Reported measurements

composition	cell volume (measured)
Ba3MgNb2O9 (P-3m1, Z = 1, diffraction)	204.7 Å³, or 13.65 Å³ per atom
H6C3S2N (C2/m, 48 atoms per cell, 298 K, diffraction)	565.5 Å³, or 11.78 Å³ per atom
Mn2Nb9Ge8 (Pnma, 76 atoms per cell, diffraction)	1232 Å³, or 16.22 Å³ per atom
Tb (α, P63/mmc, 2 atoms per cell, 298 K)	64.13 Å³, or 32.07 Å³ per atom
CdAl2Te4 (defect chalcopyrite, I-4, 14 atoms per cell, 298 K, structure uncertain)	441.2 Å³, or 31.51 Å³ per atom
H6C5N2O3 (P21/c, 64 atoms per cell, 296 K, diffraction)	640.3 Å³, or 10.01 Å³ per atom
CdSnAs2 (chalcopyrite, I-42d, 16 atoms per cell, 300 K)	443.1 Å³, or 27.69 Å³ per atom
SmMn2Ge2 (CeAl2Ga2 type, I4/mmm, 10 atoms per cell)	179.8 Å³, or 17.98 Å³ per atom
Hg(AsO3)2 (P-31m, 9 atoms per cell, 293 K, diffraction)	101.6 Å³, or 11.28 Å³ per atom
Ni3W3C (θ (E9_3), Fd-3m, Z = 16)	1411 Å³, or 12.60 Å³ per atom
CeMg (CsCl type, Pm-3m, 2 atoms per cell, 298 K)	59.27 Å³, or 29.64 Å³ per atom
Ba3ScCO3F7 (Cmcm, 60 atoms per cell, diffraction)	926 Å³, or 15.43 Å³ per atom